monoclinic MgCd3Se2S2 (space group Pm)
functional: HSE06@PBE
theoretical Eg: 2.01 eV

fluorite-type SnO2
functional: TPSS
theoretical Eg: 0.20 eV
lab value: SnO2 (P42/mnm): band gap 3.6 eV (300 K, optical)